Simulation summary

According to LAK, RuCoIr$_6$ (space group P4/mmm) (at 5 GPa) has a density of states N(E) averaged over approximately E$_F$ ± 0.2 eV of 1.025 states/eV per atom.
At the r2SCAN shifted to the HSE06 gap level, CsTlRuF$_6$ (space group Imm2) shows a calculated absorption edge offset above E$_g$ of 0.05 eV, a threshold energy for direct absorption of 10 per micrometer of 6.46 eV, a direct absorption coefficient at 589 nm of 0.00 per μm and a maximum theoretical PV efficiency for a 0.5-micrometer-thick absorber (direct absorption only) of 2.9 %.
According to DFT-r2SCAN, Zr$_4$SiC$_2$S (space group P-6m2) has a L* (CIELAB colour) of 75, a colour parameter a* of 3, a CIELAB yellow-blue coordinate b* of 5 and a metric chroma C*$_{ab}$ of 6.
At the DFT-r2SCAN level, Ti$_6$Ge$_2$Sb (space group P-62m) shows a Ge-site V$_{zz}$ of 7.86 ×10²¹ V/m², a Ge quadrupolar asymmetry parameter η$_Q$ of 0.00, a Ge quadrupolar coupling magnitude of 37.2 MHz, a highest Ge NQR frequency of 6.21 MHz, a Sb-site V$_{zz}$ of -6.51 ×10²¹ V/m² and a Sb quadrupolar asymmetry parameter η$_Q$ of 0.00.
According to DFT-r2SCAN, Pd$_6$IrPt (space group P4/mmm) has an average volume per atom of 14.9 Å³/atom.
According to DFT-r2SCAN, TbNbO4 (space group C2/c) has a bulk modulus B$_0$ of 153 GPa.
According to DFT-r2SCAN, Y$_2$MgRh$_4$Sn$_3$ (space group P-4m2) has a bare Drude plasma energy of 3.94 eV, a lowest bare plasma energy over all polarisations of 3.65 eV, a lowest bulk plasmon energy of 14.20 eV, a plasmonic figure of merit −ε′/ε″ at 633 nm of 0.08, a fraction of incident sunlight absorbed by an opaque specimen of 41 % and a T$_{lum}$ (film thickness 10 nm) of 27 %.
At the AM05 level, CrB-type niobium monoboride (+0.8% biaxial strain in the (001) plane) shows an average volume per atom of 11.3 Å³/atom. Experiment gives unstrained NbB (Cmcm) a volume of 11.39 Å³/atom (diffraction).
At the AM05 level, NaCuHgSnS4 (space group I-4) shows an average volume per atom of 23.8 Å³/atom.
At the DFT-r2SCAN level, WRhPd (space group Cmcm) shows a Drude plasma energy ħΩ_p of 5.24 eV, a root mean square (RMS) electron velocity on the Fermi surface of 5.09 ×10⁵ m/s, a bulk resistivity × electron mean free path of 9.92 ×10⁻¹⁶ Ω m², an ω$_p$,min of 3.78 eV, a maximum Drude plasma frequency of 7.27 eV and a product of resistivity and electron mean free path along the most favourable axis of 5.18 ×10⁻¹⁶ Ω m².
According to r2SCAN+rVV10, dihafnium silicide (211)/RbSmS$_2$(0001) has a shortest distance across the interface of 3.73 Å and an interface dipole of 2.20 eV.
At the DFT-HSE06 level, a PdCuAl$_2$(110) slab (space group Fm-3m) (12.7 Å film) shows an E$_{vac}$ − E$_F$ of 4.81 eV.
According to DFT-r2SCAN, a neutral gallium vacancy in Co$_3$GaC (space group Pm-3m) (Ga-rich) has a formation energy before relaxation of 2.54 eV and a change in net magnetisation of -0.8 μ_B.
According to DFT-r2SCAN, a neutral iridium vacancy in Sr$_5$Ir$_3$O$_{12}$ (space group P-62m) (Ir-rich) has a formation energy before relaxation of 8.27 eV.
At the DFT-r2SCAN level, a dihafnium silicide/silicon(110) Schottky junction, with Y segregated at the interface shows an interfacial energy of 0.53 J/m².
At the WC level, Sr$_2$MgSbAs (space group Cmc2$_1$) (remark: doubtful) shows a conduction-band effective mass of 0.15 mₑ.